When C3Ca2 (monoclinic C2/m) is measured, the bulk modulus is 84 GPa (synchrotron powder XRD on decompression). We ran DFT (r2SCAN) on C$_{3}$Ca$_{2}$ in Fdd2 and found that its slope of E$_{g}$ versus pressure is -27.7 meV/GPa, its theoretical change in band gap per unit volumetric strain is 1.49 eV, its theoretical V(∂E$_{g}$^dir/∂V) is 1.24 eV and its bulk modulus B is 53.9 GPa.
In the lab, SmAlO3 (Pnma) shows a bulk modulus of 198 GPa (perovskite, isotropic aggregate). We ran DFT (r2SCAN) on SmAlO3 in Pnma (remark: 4f levels left out) and found that its slope of E$_{g}$ versus pressure is -24.5 meV/GPa, its theoretical change in band gap per unit volumetric strain is 4.84 eV, its theoretical V(∂E$_{g}$^dir/∂V) is 4.85 eV and its bulk modulus B is 197 GPa.
When rooseveltite (bismuth(III) arsenate) is calculated with DFT (r2SCAN), the slope of E$_{g}$ versus pressure is 35.5 meV/GPa, the theoretical change in band gap per unit volumetric strain is -2.94 eV, the theoretical V(∂E$_{g}$^dir/∂V) is -2.09 eV and the bulk modulus B is 83.0 GPa.
When CaCl2 in P42/mnm is calculated with r2SCAN+rVV10, the slope of E$_{g}$ versus pressure is 2.6 meV/GPa, the theoretical change in band gap per unit volumetric strain is -0.10 eV, the theoretical V(∂E$_{g}$^dir/∂V) is -0.10 eV and the bulk modulus B is 37.4 GPa.
We ran r2SCAN+U on MoO$_{11}$P$_{3}$Si in R$\bar{3}$c and found that its slope of E$_{g}$ versus pressure is 14.1 meV/GPa, its theoretical change in band gap per unit volumetric strain is -0.62 eV, its theoretical V(∂E$_{g}$^dir/∂V) is -0.60 eV, its normalized volume derivative of the magnetic moment, (V/M)(dM/dV) is -0.01 and its bulk modulus B is 43.9 GPa.
We ran r2SCAN+rVV10 on LiHgPaCl6 in P-31c and found that its slope of E$_{g}$ versus pressure is -340 meV/GPa, its theoretical change in band gap per unit volumetric strain is 2.03 eV, its theoretical V(∂E$_{g}$^dir/∂V) is 2.03 eV and its bulk modulus B is 6.0 GPa.
When GaIn$_{3}$Sb$_{4}$ in I$\bar{4}$2m is calculated with r2SCAN+rVV10, the slope of E$_{g}$ versus pressure is 130 meV/GPa, the theoretical change in band gap per unit volumetric strain is -6.23 eV, the theoretical V(∂E$_{g}$^dir/∂V) is -6.23 eV and the bulk modulus B is 47.9 GPa.
We ran r2SCAN+rVV10 on TlAlBr4 in P2/c and found that its slope of E$_{g}$ versus pressure is -103 meV/GPa, its theoretical change in band gap per unit volumetric strain is 1.39 eV, its theoretical V(∂E$_{g}$^dir/∂V) is 1.16 eV and its bulk modulus B is 13.5 GPa.
When Fe$_{3}$Mn$_{2}$O$_{24}$P$_{6}$V in R3 is calculated with r2SCAN+U, the slope of E$_{g}$ versus pressure is -41.5 meV/GPa, the theoretical change in band gap per unit volumetric strain is 5.59 eV, the theoretical V(∂E$_{g}$^dir/∂V) is 5.70 eV, the normalized volume derivative of the magnetic moment, (V/M)(dM/dV) is 0.08 and the bulk modulus B is 135 GPa.
We ran DFT (r2SCAN) on Be$_{2}$S$_{3}$Zn in Fdd2 and found that its slope of E$_{g}$ versus pressure is -24.9 meV/GPa, its theoretical change in band gap per unit volumetric strain is 2.25 eV, its theoretical V(∂E$_{g}$^dir/∂V) is 2.25 eV and its bulk modulus B is 90.3 GPa.
We ran r2SCAN+rVV10 on (C4H10O2N)Cl·H2O in P1 and found that its slope of E$_{g}$ versus pressure is 87.0 meV/GPa, its theoretical change in band gap per unit volumetric strain is -1.28 eV, its theoretical V(∂E$_{g}$^dir/∂V) is -1.06 eV and its bulk modulus B is 14.7 GPa.
When strontium stannate (SrSnO$_{3}$) in P2$_{1}$/m is calculated with DFT (r2SCAN), the slope of E$_{g}$ versus pressure is 19.9 meV/GPa, the theoretical change in band gap per unit volumetric strain is -0.97 eV, the theoretical V(∂E$_{g}$^dir/∂V) is -1.24 eV and the bulk modulus B is 48.8 GPa.
We ran DFT (r2SCAN) on Br$_{2}$Cu$_{2}$O$_{5}$Te$_{2}$ in P$\bar{4}$ and found that its slope of E$_{g}$ versus pressure is -13.4 meV/GPa, its theoretical change in band gap per unit volumetric strain is 0.38 eV, its theoretical V(∂E$_{g}$^dir/∂V) is 0.08 eV, its normalized volume derivative of the magnetic moment, (V/M)(dM/dV) is 0.11 and its bulk modulus B is 28.3 GPa.
When Cd$_{2}$Cl$_{2}$F$_{5}$Rb$_{3}$ in I4/mmm is calculated with DFT (r2SCAN), the slope of E$_{g}$ versus pressure is 62.5 meV/GPa, the theoretical change in band gap per unit volumetric strain is -2.21 eV, the theoretical V(∂E$_{g}$^dir/∂V) is -2.50 eV and the bulk modulus B is 35.3 GPa.
We ran r2SCAN+rVV10 on CsSr2Cl5 in Immm and found that its slope of E$_{g}$ versus pressure is -105 meV/GPa, its theoretical change in band gap per unit volumetric strain is 2.71 eV, its theoretical V(∂E$_{g}$^dir/∂V) is 2.60 eV and its bulk modulus B is 25.8 GPa.
When Cs$_{5}$I$_{6}$Rb in C2/m is calculated with r2SCAN+rVV10, the slope of E$_{g}$ versus pressure is 198 meV/GPa, the theoretical change in band gap per unit volumetric strain is -2.24 eV, the theoretical V(∂E$_{g}$^dir/∂V) is -2.24 eV and the bulk modulus B is 11.3 GPa.